{"formula": "NaCl-type LaSe", "expt.": "bulk modulus = 74 GPa (powder, synchrotron X-ray diffraction in a diamond anvil cell)", "xc": "r2SCAN+rVV10", "bulk modulus [GPa]": 76}